DFT results

crystal; symmetry; case; method; remark; result; experiment
baddeleyite-type HfO2; -; electron carriers; PBEsol on HSE06 bands; -; "total density-of-states effective mass at 300 K 1.7 m0; effective density of states N_eff at 300 K 5.4 ×10¹⁹ per cm³; modelled thermoelectric power at 1 × 10¹⁸ carriers/cm³ and 300 K -510 μV/K; modeled maximum power factor at 300 K 5.1 μW/(cm K²); ε_inf 4.20; static dielectric constant 18.9"; -
Zr2AsPS2; Imm2, orthorhombic; -; r2SCAN meta-GGA; metallic, and in good metals electrons carry most of the heat; "K/μ 1.54; longitudinal acoustic velocity 6.39 km/s; vt 3.77 km/s; average sound velocity 4.17 km/s; Debye characteristic temperature 468 K; minimum lattice thermal conductivity 1.1 W/(m K)"; -
CrSbO2F6; P-1, triclinic; -; r²SCAN+U+rVV10; -; "ΔE_hull 134 meV per atom; density ρ 4.22 g/cm3; formation enthalpy with spin-orbit coupling -2.165 eV/atom"; -
Na2BeGeS4; I-4, tetragonal; -; r2SCAN meta-GGA; -; "ΔE_hull 18 meV per atom; E_coh per atom 3.74 eV/atom; density ρ 2.56 g/cm3"; -
LiZrPdTl; F-43m; -; r2SCAN meta-GGA; -; "ΔE_hull 17 meV per atom; E_coh per atom 3.82 eV/atom; density ρ 9.69 g/cm3; formation enthalpy with spin-orbit coupling -0.482 eV/atom"; -
intermetallic MgAu14Zn; P4/mmm, tetragonal; -; r2SCAN meta-GGA; -; "bare intraband plasma frequency ħω_p 7.45 eV; unscreened plasma energy (minimum over polarisation directions) 7.24 eV; plasmonic FOM (−Re ε/Im ε) at 633 nm 3.5; solar absorptivity of the opaque material 21 %; luminous transmittance of a 10 nm thick film 58 %; spectral extent of optical hyperbolicity 0.00 eV"; -
lanthanum yttrium silicide La2Y3Si4; P21/c, monoclinic; (100) surface, terminated by Si over La; r2SCAN meta-GGA; -; surface energy 1.05 J/m^2; -
intermetallic Ca7Rh2Au2; Imm2, orthorhombic; -; r2SCAN meta-GGA; metallic, and in good metals electrons carry most of the heat; "K/μ 2.20; longitudinal acoustic velocity 3.73 km/s; vt 1.99 km/s; average sound velocity 2.22 km/s; Debye characteristic temperature 222 K; minimum lattice thermal conductivity 0.48 W/(m K)"; -
Sr4Hg3Sb; I4/mmm; (314) surface; r2SCAN meta-GGA; -; E_vac − EF 2.74 eV; -
potassium iron selenide K3Fe2Se4; Pnma, orthorhombic; -; r²SCAN+rVV10; -; "maximum phonon frequency 288 cm-1; average phonon frequency ⟨ω⟩ 136 cm-1; equivalent Debye temperature for the first phonon frequency moment 261 K; width of the widest forbidden frequency range between phonon bands 11 cm-1; zero-point energy 25.3 meV per atom; specific heat at constant volume at 298 K 0.394 J g⁻¹ K⁻¹"; -
iron indium oxide Fe17InO24; Imm2, orthorhombic; -; r²SCAN+U; -; "effective mass of electrons along the crystallographic b axis 1.8 m0; a-axis electron effective mass 2.8 m0; effective electron mass in the c direction 6.8 m0"; -
La2Ti2SiO9; C2/m, monoclinic; -; r2SCAN meta-GGA; -; V/N 12.5 Å³/atom; volume = 12.42 Å³/atom (diffraction)